DFT results

| Crystal | Symmetry | System | Functional | Remark | Result | measured |
|---|---|---|---|---|---|---|
| HfPbS3 | No. 161 | - | r2SCAN+rVV10 | - | theoretical density 6.78 g/cm3; formation energy ΔEcp relative to the most competing phases 69 meV per atom; cohesive energy Ec 5.10 eV per atom | HfPbS3 (orthorhombic, Pnma): density = 6.84 g/cm³ (X-ray density) |
| Ag2BaPbS3 | No. 10 | - | DFT-HSE06 | - | calculated direct band gap 1.83 eV; theoretical density 6.20 g/cm3; formation energy ΔEcp relative to the most competing phases 35 meV per atom | - |
| α-quartz O2Si | No. 152 | +3.6% strain applied along the [0001] axis | HSE06@PBE | - | calculated smallest direct gap 7.851 eV | unstrained O2Si (P42/mnm): optical gap = 8.75 eV (single crystal, 290 K, optical absorption threshold) |
| hcp Cd | - | under 2 GPa pressure | PBE+D4 | - | V/N 20.6 Å³ per atom | Cd (P63/mmc) at ambient pressure: volume = 21.59 Å³/atom (diffraction) |
| Cu | Fm-3m | -0.8% biaxial strain in the (001) plane | rVV10 | - | ρλ figure of merit for basal-plane transport 6.824 10⁻¹⁶ Ω m²; out-of-plane (c-axis) ρλ product 6.776 10⁻¹⁶ Ω m²; strain-induced change in total energy 0.758 meV per atom; average of the two in-plane principal stresses (tension taken as positive) -1.009 GPa | - |
| Ga2Hf6Os | No. 189 | - | DFT-r2SCAN | - | theoretical density 13.10 g/cm3; formation energy ΔEcp relative to the most competing phases 65 meV per atom; cohesive energy Ec 6.19 eV per atom; N(EF) 0.89 per eV per atom | - |
| KCuTi2Se4 | R-3m | - | DFT-r2SCAN | - | theoretical density 5.12 g/cm3; cohesive energy Ec 4.15 eV per atom; N(EF) 0.28 per eV per atom | - |
| Cs2SSeTe | No. 4 | - | r2SCAN+rVV10 | - | theoretical density 4.52 g/cm3; formation energy ΔEcp relative to the most competing phases 3 meV per atom; cohesive energy Ec 3.01 eV per atom | - |
| Y4Bi2Te3 | R-3m | - | r2SCAN+rVV10 | - | theoretical density 6.35 g/cm3; formation energy ΔEcp relative to the most competing phases 96 meV per atom; cohesive energy Ec 4.68 eV per atom | - |
| CaMgO6Sn2 | No. 146 | - | DFT-r2SCAN | - | V/N 12.0 Å³ per atom | - |
| HgZnSeTe | P3m1 | (11-20) surface, 4.3 Å film | vdW-DF-cx | - | conduction band minimum below the vacuum level 3.81 eV | - |
| wurtzite AlN | P63mc | -0.5% biaxial strain in the (10-10) plane | DFT-PBEsol | - | V/N 10.4 Å³ per atom | unstrained AlN (P63mc): volume = 10.43 Å³/atom (diffraction) |
| CaNi3 | R-3m | - | DFT-r2SCAN | - | net magnetic moment μ 0.27 μ_B/atom | - |
| zinc-blende CdTe | - | ε_biax = +2% in the (001) plane | DFT (LDA) | without LO-TO splitting | top zone-centre optical mode 146 cm^-1 | unstrained CdTe (F-43m): highest zone-centre phonon = 141 cm⁻¹ (Raman scattering) |
| C2O2Tl | No. 12 | - | r2SCAN+rVV10 | - | theoretical density 5.79 g/cm3; formation energy ΔEcp relative to the most competing phases 300 meV per atom; cohesive energy Ec 5.35 eV per atom | - |
| fcc Ag | - | - | DFT-r2SCAN | - | total EPC strength λ 0.140; electronic mean free path at T = 300 K 49.34 nm | electron–phonon coupling constant = 0.13 (recommended thermodynamic lambda) |
| Ac2Cu2Se | No. 166 | - | DFT-r2SCAN | - | V/N 26.9 Å³ per atom | - |
| ordered Sc0.25Al0.75N | No. 25 | neutral Sc monovacancy, periodic cell with 32 atoms | DFT-PBE | - | net magnetic moment of the simulation cell (spin only) 3.001 Bohr magnetons | - |
| AuGaO2 | No. 166 | - | DFT-PBEsol | without LO-TO splitting | top zone-centre optical mode 660 cm^-1 | - |
| AgNiCrF6 | R3 | - | DFT-PBE | - | net magnetic moment μ 0.56 μ_B/atom | - |
| F6Li2Si | No. 162 | - | DFT-r2SCAN | - | bulk modulus K 72 GPa | - |
| LuScS3 | Imm2 | - | r2SCAN+rVV10 | - | heat of formation -2.25 eV per atom | - |
| Heusler MnRh2Sn | - | - | DFT-r2SCAN | - | μ0M 0.96 T; abs(P(EF)) 64 %; energy of the lowest non-ferromagnetic order relative to the ferromagnetic state 20 meV per magnetic atom | saturation moment per atom = 0.775 μB (L21, spontaneous magnetisation at 4.2 or 5 K) |
| manganotapiolite (MnO6Ta2) | - | - | PBE+U | - | theoretical density 7.76 g/cm3 | MnO6Ta2 (columbite, Pbcn): density = 8.02 g/cm³ (X-ray density) |